| crystal | space group | system | method | remark | result | experiment |
|---|---|---|---|---|---|---|
| NaBiCd$_2$Cl$_8$ | P2/m | - | r2SCAN+rVV10 | - | energy above hull 22 meV/atom; cohesive energy 2.86 eV/atom; density 3.97 g/cm³; formation energy with spin-orbit coupling -1.423 eV/atom | - |
| Sr$_3$B$_6$O$_{11}$F$_2$ | P2$_1$ | - | r2SCAN meta-GGA | - | energy above hull 0.0 meV/atom; cohesive energy 6.49 eV/atom; density 3.71 g/cm³ | - |
| C15b MgCu$_4$Sn | - | - | r2SCAN meta-GGA | - | states at Fermi level with spin-orbit coupling 0.14 per eV per atom | - |
| BaZrO$_3$(100) [Pm$\bar{3}$m]/InSe(0001) [R3m] | - | - | r2SCAN+rVV10 with HSE06 band edges | - | valence offset (film less substrate) -0.84 eV; conduction offset (film less substrate) 2.71 eV | - |
| ordered Mg$_2$Sn$_{0.5}$Si$_{0.5}$ | R$\bar{3}$m | - | r2SCAN meta-GGA | - | mean electron mass 0.28 electron masses | Mg2Sn0.5Si0.5 (alloy, Fm-3m): electron mass = 0.9 m_e (polycrystal, 1.9e+20 carriers per cm³, density-of-states, n-type, Sb-doped, two conduction bands, low-temperature heat capacity) |
| TiS$_2$(0001) [P$\bar{3}$m1] with an Au(111) [Fm$\bar{3}$m] overlayer | - | - | r2SCAN+rVV10 | this method failed a lab check: work of separation | work of separation 0.967 J/m² | - |
| NbIrCo$_2$ | Ama2 | - | BEEF-vdW | doubtful | energy of formation -0.3 eV per atom | - |
| Sc$_4$Rh$_3$Pd | R$\bar{3}$m | - | r2SCAN meta-GGA | - | unscreened plasma energy of free electrons 5.04 eV; lowest plasmon 10.95 eV; plasmonic quality −ε1/ε2 at 633 nm 0.51; sunlight absorbed by an opaque piece 41 %; daylight through a 10 nm film 47 %; width of hyperbolic range 0.00 eV | - |
| CdTiO$_3$ | Pnma | - | DFT (PBEsol) | - | volume 11 Å³ per atom | CdTiO3 (Pna21): volume = 11.03 Å³/atom (diffraction) |
| Ba3MgNb2O9 | P-3m1 | F on O's site, site 6i at 0.17 0.83 0.67 | r2SCAN with HSE06 band edges | further charges may be stable | unpaired electrons (charge +1) 0.00; unpaired electrons (charge 0) 1 | - |
| Ta$_2$WSe$_6$ | C2/m | - | r2SCAN+rVV10 | - | bulk modulus 43 GPa | - |
| RbPuSnBr6 | P312 | - | r2SCAN+U | - | theoretical least direct gap 1.89 eV; theoretical band gap with spin-orbit coupling 1.84 eV | - |
| UB$_4$ | P4/mbm | - | r2SCAN meta-GGA | - | resistivity times mean free path along worst axis 374 ×10⁻¹⁶ Ω m² | - |
| chalcopyrite BeGeAs$_2$ | - | C$_\text{As}$ defect | r2SCAN with HSE06 band edges | - | transition level above valence band (0/-1) 0.04 eV; transition level below conduction band (0/-1) 1.26 eV | - |
| BaAu$_2$O$_4$ | I4$_1$/a | - | r2SCAN meta-GGA | - | mean Bader basin volume (Ba) 23.4 Å³; mean Bader basin volume (Au) 17.0 Å³; mean Bader basin volume (O) 12.5 Å³ | - |
| V$_4$Cr | R$\bar{3}$m | [0001] axis strained uniaxially by -3% | BEEF-vdW | - | volume 13 Å³ per atom | - |
| zircon ScVO$_4$ | - | - | r2SCAN meta-GGA | - | mean Bader basin volume (Sc) 8.4 Å³; mean Bader basin volume (V) 7.3 Å³; mean Bader basin volume (O) 13.7 Å³ | - |
| Ruddlesden-Popper Sr2TiO4 | I4/mmm | +1.5% shear strain between [100] and [001] | DFT (PBEsol) | without LO-TO splitting | top optical phonon 558 cm⁻¹ | unstrained Sr2TiO4 (I4/mmm): highest zone-centre phonon = 578 cm⁻¹ (powder, Raman) |
| pyrite-type SnO$_2$ | - | Al$_\text{Sn}$ defect, at the allowed chemical potentials that minimize its formation energy | r2SCAN with HSE06 band edges | further charges may be stable | formation energy with Fermi level at valence band top (charge +2) 0.64 eV; formation energy with Fermi level at valence band top (charge +1) 1.55 eV; formation energy with Fermi level at valence band top (charge 0) 2.57 eV; formation energy with Fermi level at valence band top (charge -1) 3.59 eV | - |
| CaCdSe$_2$ | R$\bar{3}$m | - | WC | - | hole mass (harmonic mean over directions) 0.428 m_e | - |
| ZnMnSeS | R3m | - | r2SCAN meta-GGA | - | electron mass (in the ab plane) 0.95 m_e; electron mass (along c) 1.4 m_e | - |
| BaAuAl$_3$ | Cmcm | - | r2SCAN meta-GGA | - | volume 23 Å³ per atom | - |
| YBS$_3$ | C2/m | +1.5% isotropic strain within the (001) plane | MVS | - | theoretical smallest direct gap 2.257 eV | - |
| glassy O-Hf-Si (16.7 at.% Hf and 16.7 at.% Si, balance O) | - | Ir$_\text{Hf}$ defect | HSE06 hybrid DFT | this method missed its lab check; a learned potential made the glass; only 3 of 6 sites gave a value | standard deviation over sites of the vertical level above valence band (charge -1 to -2) 1.13 eV | - |
| D022 TaAl$_3$ | - | Re$_\text{Ta}$ defect, substituted fraction x = 1/9 | r2SCAN meta-GGA | - | substitution energy 0.9 eV | - |
| Mg$_2$Rh$_4$GaGe | P4/mmm | - | r2SCAN meta-GGA | - | interband ε2 (0.5 eV) 16; interband ε2 (0.75 eV) 17; interband ε2 (1 eV) 20; interband ε2 (1.25 eV) 24; interband ε2 (1.5 eV) 23; interband ε2 (2 eV) 18 | - |
| Y4SnGeC | Cmcm | - | r2SCAN meta-GGA | - | nearest neighbours (Y–C) 2.37 Å; nearest neighbours (Y–Ge) 3.06 Å; nearest neighbours (Y–Sn) 3.08 Å | - |
| Ti$_2$W | P$\bar{3}$m1 | - | r2SCAN meta-GGA | - | sizes of spin moments (with spin-orbit coupling, Ti) 0.44 μB | - |
| LaAgSn | P6$_3$mc | - | r2SCAN meta-GGA | - | volume 27 Å³ per atom | - |
| Zn13Al2 | R-3m | - | r2SCAN meta-GGA | - | shear modulus 26.0 GPa; Young's modulus 69.8 GPa; Poisson ratio 0.34; density 6.03 g/cm³; hydrostatic bulk modulus 73.8 GPa; universal anisotropy index 1.4 | - |
| Li3Ag5F8 | R-3m | - | r2SCAN meta-GGA | - | electrons per atom (filled shells, Ag 4d) 9.9; band centre from the valence band top (filled shells, Ag 4d) -2.53 eV; electrons per atom (filled shells, F 2p) 5.7; band centre from the valence band top (filled shells, F 2p) -4.68 eV | - |
| Ta$_4$Si$_3$P | R$\bar{3}$m | - | optPBE-vdW | - | density of states within about 0.2 eV of the Fermi level 0.399 states/eV per atom | - |